Calculated properties

Crystal; Space group; Case; Method; Remark; Result; measured
La2Co2Ga; No. 71; -; r²SCAN; -; net spin moment 0.0 Bohr magnetons per atom; -
La3Fe2Pd2Ge4; Immm; -; r²SCAN; -; "shortest Fe–Ge bond length 2.47 angstrom; shortest Pd–Ge bond length 2.50 angstrom; shortest La–Ge bond length 3.25 angstrom"; -
CO2; No. 166; under an applied pressure of 0.5 GPa; rVV10; -; V/N 13 Å³/atom; CO2 (Pa-3) at ambient pressure: volume 14.82 Å³/atom (150 K, diffraction)
PN2F5; No. 71; -; r²SCAN; -; computed direct band gap 7.606 eV; -
HgSnS; No. 156; -; r2SCAN + spin-orbit coupling; The undoped crystal's own electrons and holes change the coefficient by 10 μV/K or more up to 10¹⁹ per cm³ at 600 K and up to 10¹⁹ at 900 K, and the second set's often at heavier doping and lower temperature too. Those values, of which some even have their sign reversed, hang on the gap, and on giving electrons and holes the same relaxation time. r2SCAN usually makes a gap too narrow. HSE06 gives these bands a gap of 0.62 eV; "intrinsic carrier density at 300 K 6.9e+15 cm⁻³; intrinsic carrier density at 600 K 1.2e+18 cm⁻³; intrinsic carrier density at 900 K 9.1e+18 cm⁻³"; -
C12H30IN6NaO6; No. 148; -; r2SCAN+rVV10; -; "hull distance 134 meV/atom; cohesive energy E_c 4.19 eV per atom; density 1.74 g/cm^3; spin-orbit-corrected formation energy per atom -0.425 eV per atom"; -
La2MgZnTe5; No. 36; -; r2SCAN+rVV10; -; "shortest Zn–Te bond length 2.60 angstrom; shortest Mg–Te bond length 2.89 angstrom; shortest La–Te bond length 3.24 angstrom"; -
Y2TiAu3Al4; No. 115; -; r²SCAN; -; "electric field gradient V_zz at Y -3.79 ×10²¹ V/m²; Y quadrupolar asymmetry parameter η_Q 0.81; electric field gradient V_zz at Ti -2.13 ×10²¹ V/m²; Ti quadrupolar asymmetry parameter η_Q 0.00; Ti quadrupolar coupling constant C_Q (absolute value) 12.7 MHz; Ti NQR frequency ν_NQR (highest line) 2.73 MHz"; -
In3AlPAs3; No. 8; -; PBEsol; -; lowest ω_opt(Γ) (< 0 if imaginary) 45.80 cm⁻¹; -
CaCo2Ga2; Fddd; -; PBEsol; -; N(E) within ~0.4 eV of E_F 0.698 states/eV per atom; -
Mn5OF11; P1; -; r2SCAN+U; -; "24 component of the elastic stiffness tensor in Voigt notation -2.3 GPa; 25 component of the elastic stiffness tensor in Voigt notation -1.0 GPa; 26 component of the elastic stiffness tensor in Voigt notation 1.3 GPa; 34 component of the elastic stiffness tensor in Voigt notation -5.9 GPa; 35 component of the elastic stiffness tensor in Voigt notation -1.3 GPa; 36 component of the elastic stiffness tensor in Voigt notation 3.5 GPa"; -
Zr2As2TeS; No. 44; -; r²SCAN; -; "dip position in the reflection spectrum 420 nm; reflectance at the dip minimum 41 %"; -
Rh2IrTe6; No. 12; -; r²SCAN; -; "G-modulus 48.7 GPa; Young's modulus E 124 GPa; Poisson's coefficient ν 0.27; density 8.90 g/cm^3; hydrostatic bulk modulus 85.5 GPa; universal elastic anisotropy (A_U) 0.51"; -
InGa3Al2P6; No. 25; -; GFN1-xTB (tight binding); without LO-TO splitting; top zone-centre optical mode 400 cm⁻¹; -
K2ZrGe2O6; C2/m; -; r²SCAN; -; VB1–VB2 splitting 0.93 eV; -
SrYbZn2O2S2; No. 156; -; r²SCAN; -; "n(O 2p) per atom summed over filled states 5.2; centre of gravity of the occupied O 2p states with respect to the Fermi energy -5.22 eV; n(S 3p) per atom summed over filled states 5.1; centre of gravity of the occupied S 3p states with respect to the Fermi energy -5.68 eV"; -
Ca2LaBi5; No. 139; -; r2SCAN+rVV10; -; density of states at the Fermi level 0.50 per eV per atom; -
Pt7Pd2(0001) surface; No. 162; film thickness 20.3 Å; r²SCAN; -; surface energy per unit area 1.6 J/m²; -
cobalt-iron-boron glass (59 at.% Co, 15 at.% Fe and 26 at.% B); -; -; r²SCAN; a learned potential made the glass; "constant-volume specific heat (harmonic approximation, 500 K) 0.507 kJ/(kg K); constant-volume specific heat (harmonic approximation, 600 K) 0.518 kJ/(kg K)"; -
Ti2O(PO4)2; No. 2; tantalum replacing titanium (TaTi), 2i site at (0.28, 0.77, 0.15); r2SCAN with HSE06 band edges; further charges may be stable; PL FWHM (300 K, hole capture, initial charge 0) 0.84 eV; -
Tl3Sc3PaS8; No. 166; T/K = 600; r2SCAN+rVV10; -; "phonon thermal conductivity along the a axis 0.85 W/mK; κ_lat (b axis) 0.85 W/mK; LTC along the c-axis 0.36 W/mK"; -
Hf3Mn2Ru; No. 65; -; r²SCAN; -; "Fermi-level DOS projected onto Hf 5d orbitals (per eV per Hf atom) 0.32; Fermi-level DOS projected onto Mn 3d orbitals (per eV per Mn atom) 0.68; Fermi-level DOS projected onto Ru 4d orbitals (per eV per Ru atom) 0.19"; -
amorphous Al16.1La11.8Y8.3Hf3.1O60.6; -; -; r2SCAN+rVV10; a learned potential made the glass; density 5.24 g/cm^3; -
Na2CuBe2O4; No. 12; -; HSE06; -; "largest absolute integrated magnetization in any Cu atomic sphere 0.71 μB; largest absolute integrated magnetization in any O atomic sphere 0.13 μB"; -
C8H20N2NiO6; No. 14; -; r2SCAN+rVV10; -; magnetic polarization J 0.078 T; -
Ac2MgH8; Imm2; -; r²SCAN; -; "electric field gradient V_zz at Ac -8.12 ×10²¹ V/m²; Ac quadrupolar asymmetry parameter η_Q 0.92; electric field gradient V_zz at Mg 1.27 ×10²¹ V/m²; Mg quadrupolar asymmetry parameter η_Q 0.60; Mg quadrupolar coupling constant C_Q (absolute value) 6.11 MHz; Mg NQR frequency ν_NQR (highest line) 1.73 MHz"; -
BaCuN; P-1; P substituting for N (site 1 of 2), 1 in 12; PBEsol; -; computed energy gap between occupied and unoccupied states 0.000 eV; -
EuYbCd2Sn2; No. 156; -; r²SCAN; -; V/N 27 Å³/atom; -
In2GaBSb4; No. 121; -; PET-OMAD-S (machine-learned potential); -; bulk modulus K 54 GPa; -
tetragonal Mo2B(101) surface; -; top layer Mo, then B; r²SCAN; -; surface relaxation Δz of the outer Mo atoms (relative to the slab center, outward positive) -0.16 angstrom; -
C11H13NO4; No. 2; -; r2SCAN+rVV10 shifted to the HSE06 gap; -; "RI (long-wavelength limit) 1.74; ε_inf 3.03; optical constant n at 589 nm 1.79; Δn (long-wavelength limit) 0.354; birefringence at a wavelength of 589 nm 0.411; Abbe number V_d 20"; -
Ba2Sc2O5; No. 12; -; PBEsol; -; computed direct band gap 3.864 eV; -